Calculated properties

[r2SCAN+U shifted to the HSE06 gap] RaNiOsO₆ (P312, #149): computed onset above band gap = 0.02 eV, onset of direct absorption at 10 per μm = 2.40 eV, direct absorption at 589 nm = 9.5 per μm, efficiency of an ideal solar cell 0.5 μm thick by direct absorption = 32.7 %
[DFT (r2SCAN)] strontium tungsten oxide (SrWO₄) (P2₁/c, #14), (110) surface (remark: perhaps lowered by a distortion): surface energy = 0.38 J/m2
[DFT (PBEsol)] Hf₂MoPd (P4/mmm, #123): bulk modulus = 170 GPa
[TASK] WSTe (Pmma, #51), 2D sheet, 1-layer: surface electron affinity = 3.32 eV
[PET-OMat-S (machine-learned potential)] Pu₃Al (P4mm, #99): volume = 21.2 Å³/atom
[DFT (r2SCAN)] InₓAl₁₋ₓN (x = 0.367) (P6₃mc, #186), random substitutional alloy: mixing energy = 65.6 meV/atom, interaction parameter = 0.565 eV per shared site, density = 5.01 g/cm³, volume above Vegard's law = -0.2 %
[DFT (r2SCAN)] PdAu (P2/m, #10): resistivity times mean free path along worst axis = 15.6 ×10⁻¹⁶ Ω m²
[DFT (r2SCAN)] SrSc5In3 (P63/mcm): volume = 24.9 Å³/atom
[r2SCAN+rVV10] Ba₆PN₂F₃ (C2/m, #12): electron density of states mass = 1.5 m_e, effective density of conduction states at 300 K = 4.6e+19 per cm³, distance to the next conduction band = 0.36 eV, hole mass = 6.3 m_e, hole density of states mass = 7.8 m_e, effective density of valence states at 300 K = 5.4e+20 per cm³
[rVV10] BiSb₃Te₄I₄ (P3m1, #156): formation energy = -0.45 eV/atom
[r2SCAN+rVV10] monoclinic Ni₃Sn₄ (001) on tetragonal CdZnTe₂ (001) [zincblende (100)]: shortest distance across = 2.40 Å, interface dipole = -0.0814 eV
[r2SCAN+U] Fe₂Ti₂O₇ (C2/m, #12): energy above hull = 91 meV/atom, density = 3.92 g/cm³
[DFT (r2SCAN)] Ga₄TiO₈ (C2/m, #12): electron Frohlich coupling = 3.96, electron polaron binding = 267 meV, hole Frohlich coupling = 7.27, mean longitudinal polar phonon = 63 meV
[r2SCAN+U] Cs₂GaVF₆ (R3̄m, #166): site moments (V) = 1.55 μB
[DFT (r2SCAN)] Hf6AuGa (Pm-3): site moments (Hf) = 0.03 μB
[DFT (PBEsol)] CoPt₂Al₄ (R3̄m, #166), (0001) plane strained biaxially by +1.2%: lowest optical phonon at the zone centre (negative if imaginary) = 75.48 cm⁻¹
[DFT (r2SCAN)] Na₂NpHfS₄ (P2/m, #10): sizes of spin moments (with spin-orbit coupling, Np) = 3.41 μB
[DFT (r2SCAN)] La₂Co₃ (Cmce, #64): mean Bader basin volume (La) = 23.3 Å³, mean Bader basin volume (Co) = 17.8 Å³
[AM05] chalcopyrite AgGaS2 (I-42d), +2.4% uniaxial strain along [110] (remark: without LO-TO splitting): highest zone-center phonon frequency = 346 cm-1; vs measured: unstrained AgGaS2 (I-42d): highest zone-centre phonon = 368.3 cm⁻¹ (E(TO) mode)
[DFT (r2SCAN)] SrZn2Al6 (P4/mmm): plasma frequency = 6.60 eV, rms Fermi velocity = 8.64 ×10⁵ m/s, resistivity times mean free path = 10.6 ×10⁻¹⁶ Ω m², lowest plasma frequency = 4.37 eV, highest plasma frequency = 7.47 eV, resistivity times mean free path along best axis = 8.42 ×10⁻¹⁶ Ω m²
[r2SCAN+rVV10] palladium (001)/dimolybdenum carbide (110) (ζ-Fe2N structure) interface: work of separation = 4.20 J/m², work of adhesion (at most twice the metal's surface energy) = 4.20 J/m², contact angle = 0 degrees, spacing = 1.46 Å
[DFT-LDA] nickel monoboride (NiB) (Cmcm, #63), P dopant on a B site, 1 in every 12 substituted: density of states within about 0.4 eV of the Fermi level = 0.386 states/eV per atom
[hybrid DFT (HSE06)] Li₂ReCl₆ (R3̄, #148): computed band gap = 3.00 eV
[hybrid DFT (HSE06)] ordered Hf₀.₅Zr₀.₅O₂ (Pc, #7), La–Si complex (La_{Zr}–Si_{Hf}), chemically ordered alloy (remark: the host may rearrange around La_Zr–Si_Hf(+1)): net spin moment (charge +1) = 2 μB